Simulation summary

| compound | symmetry | system | functional | remark | result | measured |
|---|---|---|---|---|---|---|
| marcasite-type RuAs2 | Pnnm | at 6 GPa | PET-OMat-S+D3(BJ) (machine-learned potential) | - | V/N 16 Å3/atom | RuAs2 (Pnnm) at ambient pressure: volume 16.61 Å³/atom (diffraction) |
| hexagonal TaVN2 | P-6m2 | - | r²SCAN | doubtful | mean density of states in a window of roughly ±0.2 eV centred on EF 0.062 states/eV per atom | - |